Calculated properties

YNiRuGe₂ (#119) / DFT (r2SCAN) / field gradient Vzz (Ru) -4.14 ×10²¹ V/m² / field gradient's asymmetry (Ru) 0.00 / quadrupole coupling size (Ru) 46.0 MHz / highest NQR line (Ru) 13.8 MHz / field gradient Vzz (Ge) -6.25 ×10²¹ V/m² / field gradient's asymmetry (Ge) 0.64
Mg₃Ag₃Sn (#176) / DFT (r2SCAN) / field gradient Vzz (Sn) -6.90 ×10²¹ V/m² / field gradient's asymmetry (Sn) 0.00
CuNbO₃ (#148) / EV93 / calculated smallest direct gap 1.191 eV; vs lab value: CuNbO3 (C2/m): smallest direct gap 2.09 eV (powder, diffuse reflectance)
HgGaAlSe₄ (#82) / HSE06+D3 / volume 24.6 Å³ per atom
KLiMgS₂ (#119) / DFT (r2SCAN) / calculated band gap 3.80 eV
Rb₂UI₂Cl₄ (#139) / hybrid DFT (HSE06) / calculated band gap 3.13 eV
K₂Se₅S₄ (#1) / r²SCAN+rVV10 / nearest neighbours (S–S) 2.03 Å / nearest neighbours (Se–S) 2.22 Å / nearest neighbours (Se–Se) 2.35 Å / nearest neighbours (K–Se) 3.22 Å
Li₄InAsO₆ (#5), Tm substitutional on In, in the growth that favours it most / r²SCAN with HSE06 band edges (remark: further charges may be stable) / formation energy with Fermi level at valence band top (charge 0) 0.45 eV
Zr₁₀C₉ (#15) / DFT (r2SCAN) (remark: metallic, and in good metals electrons carry most of the heat) / bulk over shear modulus 1.31 / longitudinal sound speed 8.04 km/s / transverse sound speed 4.94 km/s / mean sound speed 5.45 km/s / Debye temperature 676 K / minimum lattice thermal conductivity 1.7 W/(m K)
Ca₃FeN₃ (#176) / DFT (r2SCAN) / largest spin moment within a sphere 1.90 μB
antiperovskite Ba3SnO (Pm-3m) / DFT (LDA) / bulk modulus 45 GPa
TlCuMn₂Cl₈ (#147) / r²SCAN+U+rVV10 / other spins edge below the valence band top 0.51 eV / other spins edge above the conduction band bottom 3.85 eV
SiP (R-3m), electrons / r²SCAN+SOC (remark: The undoped crystal's own electrons and holes change the coefficient by 10 μV/K or more up to 10¹⁸ per cm³ at 600 K and up to 10¹⁹ at 900 K, and the second set's often at heavier doping and lower temperature too. Those values hang on the gap, and on giving electrons and holes the same relaxation time. r2SCAN usually makes a gap too narrow. HSE06 gives these bands a gap of 1.09 eV) / Seebeck coefficient at 600 K (doping 1e+18 per cm³) -657 μV/K / Seebeck coefficient at 600 K (doping 1e+19 per cm³) -470 μV/K / Seebeck coefficient at 600 K (doping 1e+20 per cm³) -279 μV/K / Seebeck coefficient at 600 K (doping 1e+21 per cm³) -119 μV/K
MgCu₂SiS₄ (#31), Te substitutional on Mg, 1 in 4 / hybrid DFT (HSE06) / substitution energy 4.81 eV
Ba2Fe2OSe2F2 (I4/mmm) / DFT (r2SCAN) / largest spin moment within a sphere 3.28 μB / best other order less best altermagnet -46 meV per magnetic atom
natrochalcite-type NaNi₂H₃S₂O₁₀ / r²SCAN+U shifted to the HSE06 gap / refractive index at long wavelengths 1.66 / electronic permittivity 2.77 / refractive index at 589 nm 1.68 / birefringence at long wavelengths 0.038 / birefringence at 589 nm 0.040 / Abbe number 64
Mg₂ZnP₂ (#156) / HSE06+SOC / undoped Seebeck coefficient (a, 900 K) -678 μV/K / undoped Seebeck coefficient (c, 900 K) -69 μV/K
Sc3Pd4Sn (P4/mmm) / DFT (r2SCAN) / bulk modulus 125 GPa
zircon-type ScAsO₄, Si substitutional on As, in the growth that favours it most / r²SCAN with HSE06 band edges (remark: further charges may be stable) / formation energy with Fermi level in mid gap 0.31 eV
Cu₂UO₂(PO₄)₂ (#12) / DFT (r2SCAN) / magnetic moment 0.00 μB per atom
Pd₃In (#71) / r²SCAN+rVV10 / calculated band gap 0.00 eV
Fe₂P₅O₁₆ (#13) / hybrid DFT (HSE06) / sizes of the largest moments within atomic spheres (Fe) 4.02 μB
ordered In₀.₅Al₀.₅N (#122), Mg substitutional on Al, in equilibrium with the phases into which the crystal would decompose / r²SCAN with HSE06 band edges / formation energy with Fermi level at valence band top (charge +2) 1.92 eV / formation energy with Fermi level at valence band top (charge 0) 1.99 eV / formation energy with Fermi level at valence band top (charge -1) 2.66 eV
BaPd(SO₄)₂ (#12), K substitutional on Ba / r²SCAN with HSE06 band edges (remark: further charges may be stable) / zero phonon line (electron capture at charge 0) 1.96 eV / relaxation energy (electron capture at charge 0) 0.62 eV / mean phonon energy (electron capture at charge 0) 105 meV / lower bound on the Huang Rhys factor (electron capture at charge 0) 6.0 / classical barrier to nonradiative capture (electron capture at charge 0) 0.71 eV / emission peak if radiative (electron capture at charge 0) 1.34 eV